Within PET-OMAD-S+D3(BJ) (machine-learned potential), CdCl2 [R-3m] is found to have a cell volume per atom of 23 A^3/atom. In experiments on it, the volume is 24.94 Å³/atom (diffraction).
Within optB86b-vdW, Au5Pd [R32] is found to have a cell volume per atom of 17 A^3/atom.
Pt3Al4 [P4/mmm] was studied in r²SCAN, where its cell volume per atom equals 16 A^3/atom.
Within r²SCAN, KLiSi2O5 [Cm] is found to have a cell volume per atom of 13 A^3/atom. When KLiSi2O5 (P21) is measured, the volume is 12.99 Å³/atom (150 K, diffraction).
high-temperature cubic KClO4 was studied in r²SCAN, where its cell volume per atom equals 17 A^3/atom. In the lab, it shows a volume of 17.37 Å³/atom (diffraction).
Within WC, B2NP [#26] is found to have a cell volume per atom of 9 A^3/atom.
U2BeC2 [#139] was studied in r²SCAN, where its cell volume per atom equals 14 A^3/atom.
Within r2SCAN+D3(BJ), AlBP2 [#115] is found to have a cell volume per atom of 16 A^3/atom.
Within PET-OMat-S (machine-learned potential), CsCl-type RuAl (biaxial ε∥ = -2.25%, (111) plane) is found to have a cell volume per atom of 13 A^3/atom. When unstrained RuAl (Pm-3m) is measured, the volume is 13.39 Å³/atom (diffraction).
SrMg2Sb2 [#164] (biaxial ε∥ = -2%, (0001) plane) was studied in r²SCAN, where its cell volume per atom equals 30 A^3/atom. As measured, unstrained SrMg2Sb2 (P-3m1) has a volume of 29.96 Å³/atom (diffraction).
Within r2SCAN+rVV10, Tl3HgTeO5 [P-1] is found to have a cell volume per atom of 18 A^3/atom.
Li2CaAs2 [#139] was studied in r2SCANh, where its cell volume per atom equals 19 A^3/atom.
Within r²SCAN, ScHfZr2Ni2 [Cmmm] is found to have a cell volume per atom of 18 A^3/atom.
Cd3In2Te6 [Cm] was studied in r2SCAN+rVV10, where its cell volume per atom equals 35 A^3/atom.
TlGa2TeCl5 [#2] was studied in HSEsol, where its cell volume per atom equals 33 A^3/atom.
Within GGA-PBE, β-LiAl [Fd-3m] (-2% biaxial strain in the (001) plane) is found to have a cell volume per atom of 16 A^3/atom.
Li6Pt3Sn [#160] was studied in r²SCAN, where its cell volume per atom equals 15 A^3/atom.
Within GGA-PBEsol, L12 Pd3Au [Pm-3m] is found to have a cell volume per atom of 15 A^3/atom.
Ru2RhPt [#139] was studied in GGA-PBEsol, where its cell volume per atom equals 14 A^3/atom.
sphalerite (ZnS) was studied in GGA-PBE, where its cell volume per atom equals 21 A^3/atom. In the lab, ZnS (F-43m) shows a volume of 19.84 Å³/atom (diffraction).
Within r²SCAN, ScZrGe [#139] is found to have a cell volume per atom of 21 A^3/atom.
Within r2SCAN+D4, LiNb2Se4 [#58] is found to have a cell volume per atom of 20 A^3/atom.
TlHgF3 [#63] was studied in r²SCAN, where its cell volume per atom equals 18 A^3/atom.
Within r²SCAN, Zr2SbP [#194] is found to have a cell volume per atom of 21 A^3/atom.
Within r²SCAN, LiGaSi2O6 [#5] is found to have a cell volume per atom of 13 A^3/atom. In the lab, LiGaSi2O6 (P21/c) shows a volume of 10.08 Å³/atom (273 K, diffraction).
GaAl3N4 [#115] (+2% [001] uniaxial strain) was studied in GGA-PBEsol, where its cell volume per atom equals 11 A^3/atom.
Within GGA-PBE, Rh4CdSbAs2 [#123] is found to have a cell volume per atom of 18 A^3/atom.
CsPrCdSe3 [#63] was studied in r2SCAN+rVV10, where its cell volume per atom equals 33 A^3/atom. Experiment gives CsPrCdSe3 (Cmcm) a volume of 32.43 Å³/atom (153 K, diffraction).
Sn2GeSi [#12] was studied in PW91, where its cell volume per atom equals 29 A^3/atom.
Within PET-MAD-S 1.6 (machine-learned potential), zincblende AlP [#216] is found to have a cell volume per atom of 21 A^3/atom.
Within r2SCAN+U, FeScGa2O6 [#146] is found to have a cell volume per atom of 10 A^3/atom.
Within GGA-PBEsol, LiBGeO4 [I-4] (at 1.5 GPa) is found to have a cell volume per atom of 10 A^3/atom. Experimentally, LiBGeO4 (I-4) at ambient pressure has a volume of 9.99 Å³/atom (diffraction).